Simulation summary

TlPb2BiO4 in Cmm2 by a photovoltaic cell's simulation (drift-diffusion, with HSE06's gap and AMSET on r2SCAN's bands) → laser power converter efficiency at a wavelength of 405 nm 27.1 %, fill factor under 405 nm laser illumination 73 %, short-circuit current per unit incident power under 405 nm laser illumination 302 mA/W, open-circuit photovoltage under laser excitation at 405 nm 1.23 V
La2IrIn8 in P4/mmm by DFT-r2SCAN → resistivity at room temperature with current parallel to a 18 μΩ cm, resistivity ρc at room temperature 47 μΩ cm
L1₂-ordered Pt3Ag, +0.8% biaxial strain in the (001) plane by DFT-HSE06 → lowest zone-center optical phonon frequency (negative if imaginary) 119.7 cm^-1
C11H12F2O4 in C2 by r2SCAN+rVV10 → stiffness coefficient c44 10.3 GPa, stiffness coefficient c55 8.4 GPa, stiffness coefficient c66 5.6 GPa, stiffness coefficient c15 -0.3 GPa, stiffness coefficient c25 2.4 GPa, stiffness coefficient c35 -3.5 GPa
NbNiAu in P-6m2 by DFT-r2SCAN → V/N 15.0 Å^3/atom
Sn2Ta2O7 in C2/m by DFT-r2SCAN → ΔEf -2.39 eV per atom
SrAl2ZrO6 in R32 by DFT-PBEsol → ΔEf -3.07 eV per atom
SrPd2 in P6_3/mmc by DFT-r2SCAN → reflectance at 450 nm 50 %, reflectance at 550 nm 52 %, reflectance at 633 nm 52 %, reflectance at 650 nm 52 %
La3AlCrSe7 in P1 by r2SCAN+rVV10 → NN Al–Se separation 2.34 Å, NN Cr–Se separation 2.61 Å, NN La–Se separation 2.99 Å
half-Heusler MgPdSb in F-43m by DFT-r2SCAN → orientation-averaged linear CTE (100 K) 9.2 ppm/°C, orientation-averaged linear CTE (200 K) 12.5 ppm/°C, orientation-averaged linear CTE (300 K) 13.4 ppm/°C, orientation-averaged linear CTE (400 K) 13.7 ppm/°C, orientation-averaged linear CTE (500 K) 13.9 ppm/°C, orientation-averaged linear CTE (700 K) 14.1 ppm/°C
C2H6N10O2 in P-1, at 6 GPa by PET-OMat-S+D3(BJ) (machine-learned potential) (remark: doubtful: it relaxed to a cell whose proportions differ from the given one's by over 8%) → V/N 7.6 Å^3/atom; vs experimental value: C2H6N10O2 (P-1) at ambient pressure: volume = 8.73 Å³/atom (153 K, diffraction)
Y5Zn4Ga in P4/mmm by DFT-r2SCAN → worst-axis resistivity scaling figure of merit ρ0 × λ 23.5 ×10⁻¹⁶ Ω m²
W7MoSe16 in P-6m2, missing W atom, site 1a at 0 0 0 by r2SCAN+rVV10 with HSE06 band edges → transition level ε(0/1−) measured from the VBM 0.49 eV, transition level ε(0/1−) measured down from the CBM 0.99 eV, transition level ε(1−/2−) measured from the VBM 0.97 eV, transition level ε(1−/2−) measured down from the CBM 0.51 eV, transition level ε(2−/3−) measured from the VBM 1.47 eV, transition level ε(2−/3−) measured down from the CBM 0.01 eV
GdYbSe3 in Cmcm by r2SCAN+rVV10 → number of 5d electrons per gadolinium atom in filled states 1.8, number of 4f electrons per gadolinium atom in filled states 7.1, DOS-weighted average of E − EF over occupied Gd 4f states -4.79 eV, number of 5d electrons per ytterbium atom in filled states 1.9, number of 4f electrons per ytterbium atom in filled states 13.4, DOS-weighted average of E − EF over occupied Yb 4f states -1.38 eV
BiScO4 in Cmmm, at 300 K by DFT-r2SCAN → median speed of the phonons responsible for heat conduction along the hardest heat-flow direction 2.3 km s⁻¹, median lifetime of the phonons responsible for heat conduction along the hardest heat-flow direction 17 ps
non-crystalline Se-Ge-As (45 at.% Ge and 6 at.% As, balance Se) by r2SCAN+rVV10 (remark: a learned potential made the glass; this method failed its lab check; its conductivities tend to be low) → AF thermal conductivity at 600 K 0.194 W m⁻¹ K⁻¹
BiS2 in P21, (100) surface, ending in S over S and BiS by r2SCAN+rVV10 → specific surface energy 0.56 J/m2
GeSi3O8 in P3_221 by DFT-r2SCAN → temperature coefficient of the conduction band edge at room temperature (fixed lattice) -0.53 meV/K, fixed-lattice zero-point renormalisation of the conduction band edge -281 meV, fixed-lattice ΔE_CBM(300 K) -377 meV
inverse spinel nickel aluminate in P4_122, (001) facet, outermost layer half a layer of Al, subsurface NiAlO4, from the bulk band edges by r2SCAN+U → CBM depth below vacuum 2.01 eV
YCu3Au2 in R3m by DFT-r2SCAN → ΔEf -0.41 eV per atom
C18H12N2Se2 in P-1 by rVV10 → V/N 10.6 Å^3/atom
GeMoO5 in P-1, no spin by r2SCAN+rVV10 → V/N 10.5 Å^3/atom
CuCmOS in P4/nmm by DFT-r2SCAN → ΔEf -2.12 eV per atom
MgTaNiIr in F-43m by DFT-r2SCAN → ⟨q_Bader⟩(Mg) 1.61 e, ⟨q_Bader⟩(Ta) 1.32 e, ⟨q_Bader⟩(Ni) -0.65 e, ⟨q_Bader⟩(Ir) -2.28 e
TlCu3S2 in C2/m by DFT-r2SCAN → volumetric mass density 7.065 g/cm^3, mean nearest-neighbor separation 2.423 Å, unit-cell parameter a 14.43 Å, cell parameter along the b axis 3.809 Å, lattice constant c 8.418 Å, β angle of the conventional unit cell 111.0 deg; vs experimental value: a = 14.63, b = 3.863, c = 8.298 Å (experimental cell quoted from ICSD 23290, on the paper's own axes)
Zr2ZnN in Cmcm by DFT-r2SCAN → ε2 at 0.5 eV excluding the intraband (Drude) term 43, ε2 at 0.75 eV excluding the intraband (Drude) term 39, ε2 at 1 eV excluding the intraband (Drude) term 31, ε2 at 1.25 eV excluding the intraband (Drude) term 27, ε2 at 1.5 eV excluding the intraband (Drude) term 24, ε2 at 2 eV excluding the intraband (Drude) term 23
Sc6PtZn5 in Cmmm by DFT-r2SCAN → stiffness coefficient c44 74.1 GPa, stiffness coefficient c55 74.1 GPa, stiffness coefficient c66 27.4 GPa
RhSn4S8 in R-3m by DFT-r2SCAN → modulus of the Rh atomic spin moment with SO coupling 0.00 μB, net spin moment with SOC 0.00 μB per formula unit
Ca3ScAlSb4 in Cmc2_1 by DFT-r2SCAN → ΔEf -0.99 eV per atom
C22H12S in P2_1 by r2SCAN+rVV10 shifted to the HSE06 gap → calculated absorption threshold measured from the band-gap energy 0.11 eV, lowest photon energy with direct absorption coefficient α_dir ≥ 10 μm⁻¹ 2.60 eV, direct-transition absorption coefficient α(589 nm) 0.00 per μm, η_max of an ideal 0.5 μm thick solar cell (direct transitions only) 9.1 %
Nb6MoMn in Fmmm by DFT-r2SCAN → DOS near EF (about ±0.4 eV) 0.854 states/eV per atom
Sr3Mo2N6 in Imm2 by r2SCAN + SOC (remark: The undoped crystal's own electrons and holes change the coefficient by 10 μV/K or more up to 10¹⁸ per cm³ at 900 K, and the second set's often at heavier doping and lower temperature too. Those values hang on the gap, and on giving electrons and holes the same relaxation time. r2SCAN usually makes a gap too narrow. HSE06 gives these bands a gap of 2.00 eV) → thermoelectric power of the undoped crystal at 900 K with density-of-states scattering -756 μV K⁻¹